Computed values

Within DFT-r2SCAN, F₃Y (Cmcm) is found to have a constant-volume heat capacity at 50 K of 10.0 J/(mol K), a constant-volume heat capacity at 100 K of 36.4 J/(mol K), a constant-volume heat capacity at 200 K of 71.2 J/(mol K), a constant-volume heat capacity at 298 K of 84.8 J/(mol K), a constant-volume heat capacity at 600 K of 95.6 J/(mol K) and a constant-volume heat capacity at 1000 K of 98.4 J/(mol K). In the lab, F3Y (orthorhombic, Pnma) shows a heat capacity of 22.759 cal/(mol K) (298 K). Ga₂GeSe (I-42d) was studied in DFT-r2SCAN, where its constant-volume heat capacity at 50 K equals 32.0 J/(mol K), its constant-volume heat capacity at 100 K equals 64.0 J/(mol K), its constant-volume heat capacity at 200 K equals 87.6 J/(mol K), its constant-volume heat capacity at 298 K equals 94.0 J/(mol K), its constant-volume heat capacity at 600 K equals 98.4 J/(mol K) and its constant-volume heat capacity at 1000 K equals 99.2 J/(mol K). Within r2SCAN+U, MnSn2O6 (P42/mnm) is found to have a constant-volume heat capacity at 50 K of 15.3 J/(mol K), a constant-volume heat capacity at 100 K of 55.8 J/(mol K), a constant-volume heat capacity at 200 K of 123.3 J/(mol K), a constant-volume heat capacity at 298 K of 162.9 J/(mol K), a constant-volume heat capacity at 600 K of 205.2 J/(mol K) and a constant-volume heat capacity at 1000 K of 216.9 J/(mol K). Within DFT-r2SCAN, LaOSe (Cmce) is found to have a constant-volume heat capacity at 50 K of 21.3 J/(mol K), a constant-volume heat capacity at 100 K of 42.6 J/(mol K), a constant-volume heat capacity at 200 K of 61.5 J/(mol K), a constant-volume heat capacity at 298 K of 67.8 J/(mol K), a constant-volume heat capacity at 600 K of 72.9 J/(mol K) and a constant-volume heat capacity at 1000 K of 74.1 J/(mol K). Within DFT-r2SCAN, Mg2NiH4 (C2/c) is found to have a constant-volume heat capacity at 50 K of 13.3 J/(mol K), a constant-volume heat capacity at 100 K of 41.3 J/(mol K), a constant-volume heat capacity at 200 K of 76.3 J/(mol K), a constant-volume heat capacity at 298 K of 98.7 J/(mol K), a constant-volume heat capacity at 600 K of 135.1 J/(mol K) and a constant-volume heat capacity at 1000 K of 155.4 J/(mol K). Within r2SCAN+rVV10, Cl₄Th (I4₁/a) is found to have a constant-volume heat capacity at 50 K of 38.0 J/(mol K), a constant-volume heat capacity at 100 K of 79.5 J/(mol K), a constant-volume heat capacity at 200 K of 109.5 J/(mol K), a constant-volume heat capacity at 298 K of 117.5 J/(mol K), a constant-volume heat capacity at 600 K of 123.0 J/(mol K) and a constant-volume heat capacity at 1000 K of 124.0 J/(mol K). In experiments on it, the heat capacity is 120.3 J/(mol K) (tetragonal, 298 K). Within r2SCAN+U, NiCoGaO4 (P4122) is found to have a constant-volume heat capacity at 50 K of 9.1 J/(mol K), a constant-volume heat capacity at 100 K of 37.8 J/(mol K), a constant-volume heat capacity at 200 K of 93.1 J/(mol K), a constant-volume heat capacity at 298 K of 125.3 J/(mol K), a constant-volume heat capacity at 600 K of 159.6 J/(mol K) and a constant-volume heat capacity at 1000 K of 168.7 J/(mol K). Within r2SCAN+U, B₃CaCrO₇ (Cmme) is found to have a constant-volume heat capacity at 50 K of 11 J/(mol K), a constant-volume heat capacity at 100 K of 44 J/(mol K), a constant-volume heat capacity at 200 K of 114 J/(mol K), a constant-volume heat capacity at 298 K of 168 J/(mol K), a constant-volume heat capacity at 600 K of 248 J/(mol K) and a constant-volume heat capacity at 1000 K of 278 J/(mol K). Within r2SCAN+U, PbFe2(AsO4)2(OH)2 (C2/m) is found to have a constant-volume heat capacity at 50 K of 54 J/(mol K), a constant-volume heat capacity at 100 K of 129 J/(mol K), a constant-volume heat capacity at 200 K of 233 J/(mol K), a constant-volume heat capacity at 298 K of 292 J/(mol K), a constant-volume heat capacity at 600 K of 367 J/(mol K) and a constant-volume heat capacity at 1000 K of 394 J/(mol K). Within DFT-r2SCAN, Rh2O3 (Pbcn) is found to have a constant-volume heat capacity at 50 K of 6.5 J/(mol K), a constant-volume heat capacity at 100 K of 26.5 J/(mol K), a constant-volume heat capacity at 200 K of 64.5 J/(mol K), a constant-volume heat capacity at 298 K of 88.5 J/(mol K), a constant-volume heat capacity at 600 K of 113.5 J/(mol K) and a constant-volume heat capacity at 1000 K of 120.5 J/(mol K). In experiments on Rh2O3 (R-3c), the heat capacity is 104.1 J/(mol K) (298 K). Y2CrO6 (C2/c) was studied in DFT-r2SCAN, where its constant-volume heat capacity at 50 K equals 28.8 J/(mol K), its constant-volume heat capacity at 100 K equals 77.4 J/(mol K), its constant-volume heat capacity at 200 K equals 139.5 J/(mol K), its constant-volume heat capacity at 298 K equals 170.1 J/(mol K), its constant-volume heat capacity at 600 K equals 205.2 J/(mol K) and its constant-volume heat capacity at 1000 K equals 216.9 J/(mol K). C₃Cs₃IO₉Pb₂ (C2/m) was studied in DFT-r2SCAN, where its constant-volume heat capacity at 50 K equals 157 J/(mol K), its constant-volume heat capacity at 100 K equals 232 J/(mol K), its constant-volume heat capacity at 200 K equals 288 J/(mol K), its constant-volume heat capacity at 298 K equals 322 J/(mol K), its constant-volume heat capacity at 600 K equals 389 J/(mol K) and its constant-volume heat capacity at 1000 K equals 423 J/(mol K). GePdTi (P-62m) was studied in DFT-r2SCAN, where its constant-volume heat capacity at 50 K equals 19.2 J/(mol K), its constant-volume heat capacity at 100 K equals 45.6 J/(mol K), its constant-volume heat capacity at 200 K equals 65.1 J/(mol K), its constant-volume heat capacity at 298 K equals 70.2 J/(mol K), its constant-volume heat capacity at 600 K equals 73.5 J/(mol K) and its constant-volume heat capacity at 1000 K equals 74.4 J/(mol K). Ca₂N₂Pt (I4/mmm) was studied in DFT-r2SCAN, where its constant-volume heat capacity at 50 K equals 22.0 J/(mol K), its constant-volume heat capacity at 100 K equals 54.0 J/(mol K), its constant-volume heat capacity at 200 K equals 89.5 J/(mol K), its constant-volume heat capacity at 298 K equals 104.5 J/(mol K), its constant-volume heat capacity at 600 K equals 118.5 J/(mol K) and its constant-volume heat capacity at 1000 K equals 122.5 J/(mol K). CdSeTe₄Zn₄ (Imm2) was studied in r2SCAN+rVV10, where its constant-volume heat capacity at 50 K equals 105 J/(mol K), its constant-volume heat capacity at 100 K equals 185 J/(mol K), its constant-volume heat capacity at 200 K equals 230 J/(mol K), its constant-volume heat capacity at 298 K equals 240 J/(mol K), its constant-volume heat capacity at 600 K equals 247 J/(mol K) and its constant-volume heat capacity at 1000 K equals 249 J/(mol K). BH₆Li₂N (R-3) was studied in DFT-r2SCAN, where its constant-volume heat capacity at 50 K equals 13 J/(mol K), its constant-volume heat capacity at 100 K equals 43 J/(mol K), its constant-volume heat capacity at 200 K equals 92 J/(mol K), its constant-volume heat capacity at 298 K equals 121 J/(mol K), its constant-volume heat capacity at 600 K equals 168 J/(mol K) and its constant-volume heat capacity at 1000 K equals 200 J/(mol K). Within r2SCAN+rVV10, GeSnTe₂ (Pm) is found to have a constant-volume heat capacity at 50 K of 58.0 J/(mol K), a constant-volume heat capacity at 100 K of 85.2 J/(mol K), a constant-volume heat capacity at 200 K of 95.6 J/(mol K), a constant-volume heat capacity at 298 K of 98.0 J/(mol K), a constant-volume heat capacity at 600 K of 99.2 J/(mol K) and a constant-volume heat capacity at 1000 K of 99.6 J/(mol K). AlBaCaF₇ (P2/c) was studied in DFT-r2SCAN, where its constant-volume heat capacity at 50 K equals 40 J/(mol K), its constant-volume heat capacity at 100 K equals 99 J/(mol K), its constant-volume heat capacity at 200 K equals 173 J/(mol K), its constant-volume heat capacity at 298 K equals 207 J/(mol K), its constant-volume heat capacity at 600 K equals 237 J/(mol K) and its constant-volume heat capacity at 1000 K equals 245 J/(mol K). MoCoB (Pnma) was studied in DFT-r2SCAN, where its constant-volume heat capacity at 50 K equals 4.8 J/(mol K), its constant-volume heat capacity at 100 K equals 22.8 J/(mol K), its constant-volume heat capacity at 200 K equals 47.7 J/(mol K), its constant-volume heat capacity at 298 K equals 59.4 J/(mol K), its constant-volume heat capacity at 600 K equals 70.2 J/(mol K) and its constant-volume heat capacity at 1000 K equals 73.2 J/(mol K). Within DFT-r2SCAN, Cr₃Cu₂S₈Ti (R-3m) is found to have a constant-volume heat capacity at 50 K of 55 J/(mol K), a constant-volume heat capacity at 100 K of 158 J/(mol K), a constant-volume heat capacity at 200 K of 272 J/(mol K), a constant-volume heat capacity at 298 K of 311 J/(mol K), a constant-volume heat capacity at 600 K of 339 J/(mol K) and a constant-volume heat capacity at 1000 K of 346 J/(mol K). Within DFT-r2SCAN, AgB₃O₅ (Pna2₁) is found to have a constant-volume heat capacity at 50 K of 20.7 J/(mol K), a constant-volume heat capacity at 100 K of 44.1 J/(mol K), a constant-volume heat capacity at 200 K of 85.5 J/(mol K), a constant-volume heat capacity at 298 K of 119.7 J/(mol K), a constant-volume heat capacity at 600 K of 180.0 J/(mol K) and a constant-volume heat capacity at 1000 K of 205.2 J/(mol K). Within DFT-r2SCAN, YCu3S3 (P-31m) is found to have a constant-volume heat capacity at 50 K of 54.6 J/(mol K), a constant-volume heat capacity at 100 K of 107.1 J/(mol K), a constant-volume heat capacity at 200 K of 149.8 J/(mol K), a constant-volume heat capacity at 298 K of 162.4 J/(mol K), a constant-volume heat capacity at 600 K of 171.5 J/(mol K) and a constant-volume heat capacity at 1000 K of 173.6 J/(mol K). Within r2SCAN+rVV10, In₄Se₃ (Pnnm) is found to have a constant-volume heat capacity at 50 K of 89.6 J/(mol K), a constant-volume heat capacity at 100 K of 139.3 J/(mol K), a constant-volume heat capacity at 200 K of 163.8 J/(mol K), a constant-volume heat capacity at 298 K of 169.4 J/(mol K), a constant-volume heat capacity at 600 K of 173.6 J/(mol K) and a constant-volume heat capacity at 1000 K of 174.3 J/(mol K). Measurements on In4Se3 (Pnnm) find a heat capacity of 178.2 J/(mol K) (polycrystal, 323 K, differential scanning calorimetry). Within DFT-r2SCAN, LiO₂Tb (Pnma) is found to have a constant-volume heat capacity at 50 K of 11.6 J/(mol K), a constant-volume heat capacity at 100 K of 30.8 J/(mol K), a constant-volume heat capacity at 200 K of 62.8 J/(mol K), a constant-volume heat capacity at 298 K of 78.8 J/(mol K), a constant-volume heat capacity at 600 K of 93.6 J/(mol K) and a constant-volume heat capacity at 1000 K of 97.6 J/(mol K).